Benchmark for PtS (P42/mmc)

Density. Calculations give 10.12 g/cm³ with HSE06, 10.22 g/cm³ with r2SCAN+rVV10, 10.1 g/cm³ with r2SCAN, 10.2 g/cm³ with r2SCAN+D4, 10.37 g/cm³ with HSEsol, 10.3 g/cm³ with PBEsol, 9.913 g/cm³ with PBE, 10.49 g/cm³ with HSE06+D3 and 10.16 g/cm³ with r2SCANh. Experiment gives 10.254 g/cm³ (cooperite, 298 K, X-ray diffraction).

Formation energy. Calculations give -0.432 eV/atom with PBE, -0.568 eV/atom with PET-MAD-S 1.6 (machine-learned potential), -0.618 eV/atom with r2SCANh, -0.526 eV/atom with LDA, -0.546 eV/atom with r2SCAN, -0.407 eV/atom with BEEF-vdW, with its ensemble's spread, -0.462 eV/atom with PBEsol, -0.381 eV/atom with RPBE, -0.425 eV/atom with PET-OMat (a learned potential that was trained on PBE), at its own relaxed structure and not DFT's, -0.489 eV/atom with r2SCAN+rVV10, corrected for spin-orbit coupling, -0.239 eV/atom with revTPSS, -0.466 eV/atom with PET-OMAD-S (machine-learned potential), -0.422 eV/atom with optB86b-vdW and -0.624 eV/atom with HSE06. Measurements give -83.1 kJ/mol, or -0.431 eV/atom (formation enthalpy, cooperite (B17), 298 K), -81.6 kJ/mol, or -0.423 eV/atom (formation enthalpy, cooperite), -20.18 kcal/mol, or -0.4375 eV/atom (formation enthalpy, 298 K) and -82 kJ/mol, or -0.425 eV/atom (formation enthalpy, tetragonal).

Entropy at 300 K. Calculations give 59.68 J/(K mol PtS) with PET-OMAD-S (machine-learned potential), 56.32 J/(K mol PtS) with PBEsol and 55.94 J/(K mol PtS) with r2SCAN. Measurements give 13.16 cal/(mol K) (standard entropy, cooperite, 298.15 K).

Band gap. Calculations give 0.46 eV with LDA, 0.62 eV with TPSS, 2.29 eV with PBE0, 1.12 eV with GW (G₀W₀@PBE), 1.35 eV with GW (G₀W₀@r2SCAN), 2.39 eV with revPBE0, 0.70 eV with r2SCAN, 0.46 eV with PBEsol, 0.43 eV with vdW-DF3-opt1, 0.58 eV with TM, 1.20 eV with GW (G₀W₀@PBEsol), 0.47 eV with vdW-DF-cx, 0.36 eV with PBE and 1.16 eV with mTASK, on the r2SCAN structure. Measurements give 0.64 eV (tetragonal, B17, polycrystal, thermal gap, p-type).

Lattice constant c. Calculations give 6.059 Å with PBE0, 6.068 Å with PBEsol, 6.209 Å with BLYP, 6.108 Å with PBE, 6.056 Å with HSE06, 6.134 Å with vdW-DF3-opt2, 6.108 Å with r2SCAN+D4, 6.217 Å with rVV10, 6.114 Å with PBE+D3, 6.128 Å with RPBE, 6.048 Å with LDA, 6.134 Å with revTPSS, 6.15 Å with r2SCAN-L and 6.111 Å with r2SCAN. In the lab it is 6.109 Å (tetragonal, B17), 6.11 Å (cooperite, 298 K, X-ray diffraction), 6.109 Å (tetragonal) and 6.1 Å (cooperite).

Cohesive energy. Calculations give 5.12 eV/atom with r2SCAN+rVV10, 4.59 eV/atom with RPA, on the r2SCAN structure, 4.99 eV/atom with AFQMC, on the r2SCAN structure, 4.86 eV/atom with r2SCAN and 4.65 eV/atom with diffusion Monte Carlo, on the r2SCAN structure. Experiment gives 921 kJ/mol, or 4.77 eV per atom (heats of formation).

Lattice constant a. Calculations give 3.557 Å with LAK, 3.498 Å with rev-vdW-DF2, 3.506 Å with HSE06, 3.508 Å with PBE0, 3.607 Å with BLYP, 3.472 Å with r2SCAN+D3, 3.53 Å with PBE, 3.474 Å with PBEsol, 3.572 Å with B3LYP, 3.445 Å with LDA, 3.479 Å with r2SCAN+D4, 3.479 Å with MS2, 3.448 Å with HSE06+D3 and 3.489 Å with r2SCAN0. Measurements give 3.47 Å (cooperite, 298 K, X-ray diffraction).

Volume. Calculations give 19.21 Å³/atom with CHGNet 0.3.0 (machine-learned potential), 19.02 Å³/atom with PBE, 19.12 Å³/atom with SevenNet-l3i5 (machine-learned potential), 18.21 Å³/atom with SG4, 18.93 Å³/atom with TPSS, 18.67 Å³/atom with PET-OMATPES (a learned potential that was trained on r2SCAN), at its own relaxed structure and not DFT's, 18.67 Å³/atom with r2SCAN, 18.29 Å³/atom with PET-OMAD-S (machine-learned potential), 18.5 Å³/atom with MS2, 18.42 Å³/atom with WC, 18.3 Å³/atom with PBEsol, 18.73 Å³/atom with optB86b-vdW, 18.5 Å³/atom with HISS and 18.63 Å³/atom with PET-MAD (a learned potential that was trained on r2SCAN), at its own relaxed structure and not DFT's. In the lab it is 18.36 Å³/atom (diffraction).

Heat capacity at 300 K. Calculations give 43.16 J/(K mol PtS) with PBEsol, 43.32 J/(K mol PtS) with r2SCAN and 44.02 J/(K mol PtS) with PET-OMAD-S (machine-learned potential). In the lab it is 43.4 J/(mol K) (heat capacity, 298.15 K) and 10.37 cal/(mol K) (heat capacity, 298 K).